Calculated properties

MACE-MPA-0 (machine-learned potential) gives PtSnO4 (Cmmm, #65) an E_form of -1.19 eV/atom. In the lab, Co5Th (P6/mmm) shows a formation enthalpy of -102 kJ/mol (high-temperature direct synthesis calorimetry). r2SCAN gives CaCu5-type Co5Th an E_form of -0.04 eV/atom. MS0 predicts that ZnPt3V2 (P4/mmm, #123) has an E_form of -0.70 eV/atom. In experiments on LiH (Fm-3m), the formation enthalpy is -90.5 kJ/mol, or -0.469 eV/atom (298.15 K). SCAN gives rock-salt lithium hydride an E_form of -0.49 eV/atom. r2SCAN predicts that B2 TlY has an E_form of -0.46 eV/atom. r2SCAN gives WTi4N4 (I4/m, #87) an E_form of -1.58 eV/atom. r2SCAN+rVV10 predicts that Hg4MgTe5 (R3m, #160) has an E_form of -0.33 eV/atom. r2SCAN predicts that AgGaSeS (I212121) has an E_form of -0.58 eV/atom. r2SCAN gives SnGeTe2 (P21/m, #11) an E_form of -0.12 eV/atom. PET-OMAD-S+D3(BJ) (machine-learned potential) predicts that LiScC (F-43m) has an E_form of -0.33 eV/atom. PBEsol gives Zn3STe2 (P3m1, #156) an E_form of -0.48 eV/atom. r2SCAN+D3(BJ)-ATM predicts that ZnC4H4O4 (C2, #5) (remark: doubtful: it includes the strain energy of another functional's geometry) has an E_form of -0.84 eV/atom. HSE06 gives zinc aluminum telluride (P-42c, #112) an E_form of -0.60 eV/atom. PBEsol gives Pb5SSe2Te2 (R3m, #160) an E_form of -0.47 eV/atom. r2SCAN+U predicts that TiFe2MnO6 (R3, #146) has an E_form of -2.25 eV/atom. r2SCAN gives palladium diphosphide (Pa-3, #205) an E_form of -0.44 eV/atom.